orthorhombic Lu₂CaO₄ in Pnma, orthorhombic by r2SCAN meta-GGA => crystal density (300 K) 8.09 g cm⁻³, bulk modulus without zero-point or thermal effects 123 GPa, K(T = 0 K) 122 GPa, K(T = 300 K) 122 GPa, heat capacity at constant pressure (T = 300 K) 147.0 J/(mol K), specific heat (300 K) 0.324 J/(g K); vs experiment: density 8.09 g/cm³ (CaFe2O4 type, single crystal, X-ray diffraction)
orthorhombic Sn₄Pd₂Ce in Cmcm, orthorhombic by r2SCAN meta-GGA => hull distance 3 meV per atom, cohesive energy Ec 4.19 eV atom⁻¹, Fermi-level density of states 0.42 per eV per atom, γ_band 7.00 mJ/(mol K²), mass per unit volume 8.54 g cm⁻³, E_form (SOC) -0.587 eV atom⁻¹
rhombohedral Pt₉Sr₂Ba in R3̄m, rhombohedral by r2SCAN meta-GGA => hull distance 0.0 meV per atom, cohesive energy Ec 5.49 eV atom⁻¹, Fermi-level density of states 0.51 per eV per atom, γ_band 14.4 mJ/(mol K²), mass per unit volume 14.61 g cm⁻³, E_form (SOC) -0.729 eV atom⁻¹
Hf6Zr2Mn in P-62m by r2SCAN meta-GGA => hull distance 79 meV per atom, cohesive energy Ec 5.83 eV atom⁻¹, Fermi-level density of states 0.78 per eV per atom, γ_band 16.47 mJ/(mol K²), mass per unit volume 11.1 g cm⁻³, E_form (SOC) 0.034 eV atom⁻¹
hexagonal Al₉PdBa in P6₃/mmc, hexagonal by r2SCAN meta-GGA => hull distance 7 meV per atom, cohesive energy Ec 3.80 eV atom⁻¹, Fermi-level density of states 0.28 per eV per atom, γ_band 7.3 mJ/(mol K²), mass per unit volume 3.83 g cm⁻³
tetragonal niobium digermanide (NbGe2) in I4/mmm, tetragonal by r2SCAN meta-GGA => hull distance 85 meV per atom, cohesive energy Ec 4.97 eV atom⁻¹, Fermi-level density of states 0.29 per eV per atom, γ_band 2.04 mJ/(mol K²), mass per unit volume 8.11 g cm⁻³; vs experiment: NbGe2 (CrSi2 type, P6222): density 8.2 g/cm³ (x-ray density); NbGe2 (P6222): Sommerfeld coefficient 7.35 mJ/(mol K²) (by heat capacity, on a single crystal)
rhombohedral Cu₂Ni₃ (101̄1) in R3̄m, rhombohedral, 6.4 Å film by PBEsol+DMFT => linear specific heat coefficient γ 116.95 mJ/(mol K²)
tetragonal Co₉EuSi₂ in I4₁/amd, tetragonal by r2SCAN meta-GGA => hull distance 95 meV per atom, cohesive energy Ec 4.65 eV atom⁻¹, Fermi-level density of states 0.88 per eV per atom, γ_band 24.8 mJ/(mol K²), mass per unit volume 8.26 g cm⁻³
MgRh5 in Cm by r2SCAN meta-GGA => hull distance 67 meV per atom, cohesive energy Ec 4.94 eV atom⁻¹, Fermi-level density of states 1.17 per eV per atom, γ_band 16.50 mJ/(mol K²), mass per unit volume 10.61 g cm⁻³
tetragonal Pd₇GeP₂ in I4/mmm, tetragonal by r2SCAN meta-GGA => hull distance 63 meV per atom, cohesive energy Ec 4.39 eV atom⁻¹, Fermi-level density of states 0.54 per eV per atom, γ_band 12.6 mJ/(mol K²), mass per unit volume 9.71 g cm⁻³
antifluorite sodium selenide (Na2Se) by r2SCAN+rVV10 => heat capacity Cv at 50 K 24.3 J/(mol K), heat capacity Cv at 100 K 52.2 J/(mol K), heat capacity Cv at 200 K 67.8 J/(mol K), heat capacity Cv at 298 K 71.4 J/(mol K), heat capacity Cv at 600 K 74.1 J/(mol K), heat capacity Cv at 1000 K 74.4 J/(mol K)
rhombohedral Mo₆Nb in R3̄m, rhombohedral by r2SCAN meta-GGA => hull distance 1 meV per atom, cohesive energy Ec 5.80 eV atom⁻¹, Fermi-level density of states 0.51 per eV per atom, γ_band 8.33 mJ/(mol K²), mass per unit volume 9.96 g cm⁻³